At the r2SCAN+rVV10 level, Ra2AmS6 (P42/nmc) shows an Am local moment of 5.58 μB.
According to r2SCAN, LaYCo4P4 (P4/mmm) has a Co local moment of 0.83 μB.
According to r2SCAN+U, CsRbNpCl6 (P-31c) has a Np local moment of 2.88 μB.
At the r2SCAN+U level, Ra2MnNpO6 (Fm-3m) shows a Mn local moment of 4.15 μB, a Np local moment of 1.29 μB and an O local moment of -0.04 μB.
At the r2SCAN level, CaCu3Ge4O12 (Im-3) shows a Cu local moment of 0.68 μB and an O local moment of 0.08 μB. Experimentally, CaCu3Ge4O12 (Im-3) has an ordered moment of 1.1 μB (polycrystal, for Cu, 5 K, SQUID saturation magnetization per Cu).
At the r2SCAN+U level, SrLaMn2O6 (I-42m) shows a Mn local moment of 3.11 μB.
At the r2SCAN level, BaSr2Ga (Cmcm) shows a Ba local moment of 0.09 μB and a Sr local moment of 0.05 μB.
According to r2SCAN+U, RbV(HPO3)2 (Cmc21) has a V local moment of 1.57 μB.
At the r2SCAN level, Li3Ce3NpS8 (R-3m) shows a Ce local moment of 0.98 μB and a Np local moment of 2.96 μB.
At the r2SCAN level, Cs2Cu2CrS4 (P42/mcm) shows a Cr local moment of 1.91 μB.
At the r2SCAN level, Fe6IrGa (R-3m) shows an Ir local moment of 0.92 μB and a Ga local moment of -0.10 μB.
At the r2SCAN level, VFe14Ir (Cmmm) shows a V local moment of -1.94 μB and an Ir local moment of 0.67 μB.
At the r2SCAN level, La3NiSn2 (Pnma) shows a Ni local moment of -0.04 μB.
At the r2SCAN+rVV10 level, UBr2Cl (Cmcm) shows a U local moment of 2.68 μB.
According to r2SCAN+U, SrNi3Ti4O12 (Im-3) has a Ni local moment of 1.67 μB and an O local moment of 0.04 μB.
According to r2SCAN, CaNpS3 (Pnma) has a Np local moment of 2.94 μB.